Simulation summary

We ran PBE on rock-salt BaSe and found that its calculated energy gap is 2.02 eV. Measurements on BaSe (Fm-3m) find a band gap of 3.58 eV.
When half-Heusler ScNiSb (space group F-43m) (+0.75% biaxial strain in the (001) plane) is calculated with GW (G0W0@PBE), the calculated energy gap is 0.60 eV. Measurements on unstrained ScNiSb (F-43m) find a band gap of 0.38 eV (Arrhenius fit of resistivity).
When TlNaCO$_3$ (space group C2/m) is calculated with HSE06, the calculated energy gap is 2.83 eV.
We ran HSE06 on TaNaF$_6$ (space group R-3) and found that its calculated energy gap is 8.82 eV.
When a (11-20) slab of TaN (≈9 Å thick, Ta → W substitution at the outermost Ta sites) is calculated with HSE06, the calculated energy gap is 0.00 eV.
We ran HSE06 on NaLa(SO$_4$)$_2$·H$_2$O (space group P3$_1$21) and found that its calculated energy gap is 7.74 eV.
When h-ScN (space group P63/mmc) is calculated with WC, the calculated energy gap is 0.34 eV. In experiments on ScN (Fm-3m), the band gap is 0.9 eV.
When Hg$_3$BO$_3$ (space group R-3c) is calculated with HSE06, the calculated energy gap is 3.67 eV.
We ran PBEsol on Th3Ge2 (space group P4/mbm) and found that its calculated energy gap is 0.00 eV.
When LiBiTe2 (space group R-3m) is calculated with HSE06, the calculated energy gap is 1.58 eV.
We ran r2SCAN on O3-CoNaO$_2$ (space group R-3m) and found that its calculated energy gap is 1.77 eV.
We ran HSE06@PBE on AlBNP (space group P3m1) (ε$_{biax}$ = +2.4% in the (0001) plane) and found that its calculated energy gap is 2.03 eV.
We ran r2SCAN+rVV10 on Ag3FeCl6 (space group R-3) and found that its calculated energy gap is 0.73 eV.
When AlAu$_2$ (space group Pnma) is calculated with r2SCAN, the calculated energy gap is 0.00 eV. In experiments on AlAu2 (phase not stated), the band gap is 0 eV (metallic, no gap).
When HgAs$_2$ (space group Pna2$_1$) is calculated with HSE06, the calculated energy gap is 0.99 eV.
When LiLa2TaO6 (space group R-3) is calculated with HSE06, the calculated energy gap is 5.78 eV.
When LiZnN (space group F-43m) is calculated with HSE06 with spin-orbit coupling, the calculated energy gap is 1.90 eV. As measured, LiZnN (F-43m) has a band gap of 1.98 eV (photoacoustic spectroscopy).
We ran LAK on SnCd$_3$Se$_4$ (space group P4/mmm) and found that its calculated energy gap is 0.00 eV.
We ran HSE06 on CdBiCsSeS$_2$ (space group Cmcm) and found that its calculated energy gap is 1.99 eV.
When FeMg$_2$Br$_6$ (space group Fm-3m) is calculated with PBEsol, the calculated energy gap is 0.00 eV.
We ran HSEsol on AlSb (space group F-43m) and found that its calculated energy gap is 1.76 eV. When it is measured, the band gap is 1.6 eV (zincblende, 0 K).
When the InSc$_2$N$_3$(110) surface (space group I4/mmm) (film thickness 9.2 Å) is calculated with PBE, the calculated energy gap is 1.05 eV.
When BaInO2F (space group P-6m2) is calculated with HSE06, the calculated energy gap is 3.50 eV.
We ran HSE06 on orthorhombic tridymite (SiO2) (space group C2221) and found that its calculated energy gap is 7.29 eV. As measured, SiO2 (quartz, P3121) has a band gap of 9.0 eV (approximate).
We ran HSE06 on HfBa$_2$O$_4$ (space group I4/mmm) and found that its calculated energy gap is 4.86 eV.
We ran r2SCAN+rVV10 on CdThAs$_2$O$_8$ (space group I-4) and found that its calculated energy gap is 3.79 eV.
We ran HSE06@PBE on CaMg$_2$PBi (space group P3m1) and found that its calculated energy gap is 1.26 eV.
When L12 Au$_3$Li is calculated with PBEsol, the calculated energy gap is 0.00 eV.
When ReCuO$_3$F$_2$ (space group P2$_1$/m) is calculated with HSE06, the calculated energy gap is 1.18 eV.
We ran WC on cubic ZrN (ε$_{biax}$ = -0.75% in the (001) plane) and found that its calculated energy gap is 0.00 eV. When unstrained ZrN (NaCl type, Fm-3m) is measured, the band gap is 0 eV (a metal, no gap).
We ran PBEsol on a sheet of MoSe2 and found that its calculated energy gap is 1.58 eV.
When NbAgBr$_3$Cl$_3$ (space group C2) is calculated with HSE06, the calculated energy gap is 2.00 eV.